DFT results

GdBiO4 (space group C2/c), at 300 K by r2SCAN => percentage ratio of third-order to harmonic forces under classical thermal sampling 16, four-phonon share of heat-carrying phonon scattering in per cent 5, 100 × κ_C/(κ_P + κ_C) 7
monoclinic GaTe by HSE06+D3 => theoretical E_g 1.53 eV [observed: band gap = 1.65 eV (room-temperature photoluminescence peak)]
Bi1 O6 Sb1 Sr1 (space group #163), absolute temperature 300 K by r2SCAN => frequency at which the normalised accumulated lattice thermal conductivity for 100 nm crystallites reaches 50% 69 1/cm, frequency at which the normalised accumulated lattice thermal conductivity for 100 nm crystallites reaches 90% 191 1/cm
A15 Mo3Si (space group #223) by PET-OMAD-S (machine-learned potential) => K_0 248 GPa
Br6 K4 Ni1 (space group #167) by r2SCAN+U+rVV10 => electric field gradient (EFG) V_zz at nickel nuclei 0.006 ×10²¹ V/m², η of the EFG at Ni 0.00, Ni NQCC (absolute value) 0.023 MHz, maximum nickel nuclear quadrupole resonance (NQR) frequency 0.012 MHz, electric field gradient (EFG) V_zz at bromine nuclei 16.3 ×10²¹ V/m², η of the EFG at Br 0.17
La1 O7 Ti3 (space group #11) by r2SCAN+U => K_0 151 GPa
F6 In1 K1 Ni1 (space group #163) by r2SCAN+U => ⟨μ_spin(Ni)⟩ including induced moments 2 μB
WRe2N (space group P-6m2), (0001) surface by r2SCAN => surface energy σ 1.63 J/m²
cubic PtP2(110)/tetragonal ZnSiAs2(110) stack, lattice match 2 by r2SCAN+rVV10 => ideal work of separation 1.74 J/m², shortest nearest-neighbor distance across the interface 2.29 Å, interfacial dipole energy 0.214 eV
S2 Ti1 (space group #205) by r2SCAN+D3(BJ) => polycrystalline shear wave velocity 3.620 km/s, Debye temperature (elastic) 463.1 K [observed: S2 Ti1 (P-3m1): Debye temperature = 234 K (calorimetric, from T^3 term below 7 K, low-temperature heat capacity)]
Cl8 K1 Pu1 Zn2 (space group #148) by r2SCAN+rVV10 => ΔE_hull 63 meV/atom, atomisation energy per atom 3.43 eV/atom, ρ_calc 3.64 g/cm3, ΔE_f with SOC -1.877 eV/atom
Cl5 In1 K4 (space group #12) by r2SCAN+rVV10 => electron DOS mass m_de 4.6 mₑ, electron effective density of states (Nc) at room temperature 2.5e+20 cm^-3, energy separation between the two lowest conduction bands 0.22 eV, hole mass 13 mₑ, hole DOS effective mass 12 mₑ, valence-band effective DOS at room temperature 1.1e+21 cm^-3
B1 C1 Fe1 Hf1 (space group #129) by GAM (remark: not the ground state) => theoretical E_g 0.00 eV
Bi2 Ge2 Se5 (space group #164) by HSE06 + spin-orbit coupling => intrinsic electrical conductivity in the a direction divided by the relaxation time at room temperature 0.00052 ×10¹⁸ per Ω m s, intrinsic electrical conductivity in the a direction divided by the relaxation time at 600 K 0.090 ×10¹⁸ per Ω m s, intrinsic electrical conductivity in the a direction divided by the relaxation time at 900 K 0.68 ×10¹⁸ per Ω m s, undoped conductivity σ along lattice vector c divided by scattering time τ at room temperature 0.00026 ×10¹⁸ per Ω m s, undoped conductivity σ along lattice vector c divided by scattering time τ at 600 K 0.047 ×10¹⁸ per Ω m s, undoped conductivity σ along lattice vector c divided by scattering time τ at 900 K 0.32 ×10¹⁸ per Ω m s
S (space group #63) by BEEF-vdW => mean atomic volume 28.6 Å^3/atom [observed: S (Fddd): volume = 25.32 Å³/atom (diffraction)]
K1 Pr1 S2 (space group #166) by r2SCAN+rVV10 => formation energy per atom -2.13 eV/atom
orthorhombic perovskite NaMgF3(010) on hexagonal GaN(11-20) by r2SCAN+rVV10 with HSE06 band edges => band offset VBM(film) − VBM(substrate) -4.24 eV, band offset CBM(film) − CBM(substrate) 2.16 eV
cubic YMg(110)/trigonal SiO2(10-10) stack by r2SCAN+rVV10 => shortest nearest-neighbor distance across the interface 2.03 Å
C17H14Cl2N2O2 (space group #2) by r2SCAN+rVV10 => C 2p orbital occupancy per atom 2.7, DOS-weighted average of E − E_VBM over occupied C 2p states -5.71 eV, H 1s orbital occupancy per atom 0.6, DOS-weighted average of E − E_VBM over occupied H 1s states -6.40 eV, O 2p orbital occupancy per atom 4.6, DOS-weighted average of E − E_VBM over occupied O 2p states -3.95 eV
InB2NSb2 (space group P3m1) by LDA => mean atomic volume 17.0 Å^3/atom
Bi2 Ca1 O4 (space group #43) by r2SCAN (remark: has imaginary modes; without LO-TO splitting) => highest Γ-point phonon frequency 558 1/cm
CdIn3AsSe4 (space group R3m) by r2SCAN+rVV10 => K_0 27 GPa
La2 P4 Rh3 Zn1 (space group #115) by r2SCAN => intensity reflection coefficient at 450 nm 40 %, intensity reflection coefficient at 550 nm 39 %, intensity reflection coefficient at 633 nm 43 %, intensity reflection coefficient at 650 nm 43 %
ZrO2 (space group Pca21), N on O's site, site 4a at 0.13 0.43 0.36 by r2SCAN with HSE06 band edges (remark: further charges may be stable) => ZPL position for electron capture by a center of charge 0 3.29 eV, ⟨ħω⟩ (e⁻ capture, initial q = 0) 55 meV, photoluminescence peak energy for radiative recombination of a conduction-band electron with the defect in charge state 0 2.26 eV